DFT results

PBE predicts that a neutral vacant zinc site (site 3 of 3) in MgCd2Zn3O6 (space group P3m1) (36-site supercell) (remark: doubtful: the moment doesn't fit the electron count, so bands are partly filled on this k-mesh) has a net magnetic moment of the simulation cell (spin only) of 1.1 μB and a highest spin magnetic moment among all atomic sites of 0.277 μB.
PBEsol predicts that K4BeP2 (space group R-3m) has a lowest optical phonon frequency at Γ (imaginary shown as negative) of 54.44 cm^-1, an orientation-averaged phonon thermal conductivity at 300 K of 1.320 W/(m·K), a lattice thermal conductivity κ⊥ (normal to c) at 300 K of 1.360 W/(m·K), a lattice thermal conductivity κL along c at 300 K of 1.241 W/(m·K) and an isotropic average of the lattice thermal conductivity tensor at 300 K in the absence of isotopic disorder of 1.323 W/(m·K).
PBE predicts that TiSe2 (space group P-3m1) has a calculated density of 4.68 g/cc, a decomposition energy ΔEd (compound minus competing phases) of -37 meV atom⁻¹, a cohesive energy (E_coh) of 4.63 eV/atom and a DOS at the Fermi level of 0.30 per eV per atom. In the lab, it shows a density of 5.26 g/cm³ (hexagonal) and a cohesive energy of 4.49 eV per atom (heats of formation).
r2SCAN+rVV10 gives Tl2CuMnFeTe4 (space group P4222) a maximum altermagnetic spin splitting of 0.22 eV, a mean altermagnetic spin-splitting energy ⟨ΔE⟩ of 0.034 eV and an energy of the lowest non-altermagnetic order relative to the lowest altermagnetic order of 1.9 meV per magnetic atom.
HSE06 predicts that Cs6W2MoO12 (space group C2/c) has a calculated Eg of 5.97 eV.
LDA gives KLaS2 (space group R-3m) a calculated Eg of 2.47 eV. As measured, KLaS2 (R-3m) has a band gap of 3.82 eV (doped, band edge in photoluminescence excitation).
PBEsol gives SnGeSi4 (space group I-4m2) a K0 of 77 GPa.
r2SCAN+rVV10 gives Cs2TlBiCl6 (space group R-3) a formation enthalpy of -1.72 eV/atom.
r²SCAN gives Ba3SiO3 (space group I-42m) a formation enthalpy of -2.51 eV/atom.
PBEsol predicts that ZnCdGa4Se8 (space group C2) has a hole conductivity effective mass (directional harmonic mean) of 0.274 mₑ.
GW (G0W0 from LDA) gives NaI (space group Fm-3m) (+1.6% biaxial strain in the (110) plane) a calculated Eg^dir of 5.551 eV. Experimentally, unstrained NaI (rock salt, Fm-3m) has a band gap of 5.9 eV (mostly low-temperature values).
SevenNet-0+D3(BJ) (machine-learned potential) gives a sheet of SnPtS4 (space group P2/m) (1 layer) a cleaving energy of 0.50 J m-2.
r²SCAN gives URe3B2 (space group P6/mmm) a cell volume per atom of 13.6 Å^3/atom.
r²SCAN gives KNiSnO4 (space group C2/m) a calculated density of 4.63 g/cc, a decomposition energy ΔEd (compound minus competing phases) of 25 meV atom⁻¹ and a cohesive energy (E_coh) of 4.46 eV/atom.
PET-MAD-S 1.6 (machine-learned potential) gives a two-dimensional crystal of InGaSe2 (space group R3m) (thickness of 2 layers) (remark: doubtful: it includes the strain energy of another functional's geometry) a cleaving energy of 0.07 J m-2.
r²SCAN gives Rb3CdF5 (space group P4/mmm) a net spin moment of 0.00 μ_B/atom.